| crystal | symmetry | case | experimental value | functional | result |
|---|---|---|---|---|---|
| teepleite (Na$_{2}$[B(OH)$_{4}$]Cl) | - | - | density = 2.076 g/cm³ (teepleite) | DFT-r2SCAN | energy above the ground-state hull 0.0 meV per atom; cohesive energy E$_{c}$ 4.23 eV atom⁻¹; density 2.13 g cm⁻³ |
| I4$_{1}$md NbP(001)/Pnma Ru$_{4}$Si$_{3}$(001) stack | - | - | - | r2SCAN+rVV10 | shortest nearest-neighbour distance across the interface 2.42 Å |
| calcium manganese pyrophosphate | No. 2 | at T = 600 K | - | r2SCAN+U | 50% quantile of the κ$_{L}$-weighted phonon frequency distribution 75 cm-1; 90% quantile of the κ$_{L}$-weighted phonon frequency distribution 549 cm-1 |
| K$_{3}$ZrS$_{3}$ | No. 12 | - | - | r2SCAN+rVV10 | Zr–S nearest-neighbor distance 2.42 Å; K–S nearest-neighbor distance 2.97 Å |
| CaGaN(110) surface | No. 129 | - | - | DFT-r2SCAN | r²SCAN adsorption energy E$_{ads}$ of molecularly adsorbed H$_{2}$ -0.07 eV |
| RbSn3As3 | Pnma | - | - | r2SCAN+rVV10 | V/N 29.9 Å3/atom |
| Ca2Fe2Ge2C | C2/m | (001) surface, ending in CaGe over Fe | - | DFT-r2SCAN | magnetization integrated within the sphere around each topmost Fe atom 1.73 Bohr magnetons |
| Zr$_{2}$TaAu | No. 123 | - | - | DFT-HSE06 | theoretical band gap E$_{g}$ 0.00 eV |
| La$_{2}$FeIr$_{4}$Sn$_{3}$ | No. 115 | - | - | DFT-HSE06 | density of electronic states g(E) within roughly 0.2 eV on either side of the Fermi level 0.508 states/eV per atom; spin polarization P close to the Fermi level -21.47 %; largest atomic spin magnetic moment 3.456 Bohr magnetons |
| Co2FeSi | Fm-3m | -3.6% uniaxial strain along [001] | unstrained Co2FeSi (L2_1 full Heusler, Fm-3m): ordered moment = 2.6 μB (for Fe, 300 K, XMCD at L2) | OFR2 | density of electronic states g(E) within roughly 0.2 eV on either side of the Fermi level 0.766 states/eV per atom; mean Fermi velocity ⟨v$_{F}$⟩ 2.940 10⁵ m/s; spin polarization P close to the Fermi level -56.29 %; largest atomic spin magnetic moment 2.832 Bohr magnetons; E$_{strain}$ 8.666 meV per atom; σ (uniaxial, tension positive) -6.895 GPa |
| YbFeRhGe$_{2}$ | No. 119 | - | - | DFT-r2SCAN | n(Yb 5d) per atom summed over filled states 1.9; occupied Yb 5d band centre relative to E$_{F}$ -4.21 eV; n(Yb 4f) per atom summed over filled states 13.7; occupied Yb 4f band centre relative to E$_{F}$ -0.31 eV; n(Fe 3d) per atom summed over filled states 6.7; occupied Fe 3d band centre relative to E$_{F}$ -2.92 eV |
| ZnZrN$_{2}$(10-17) surface | No. 166 | - | - | DFT-r2SCAN | surface energy 1.21 J/m² |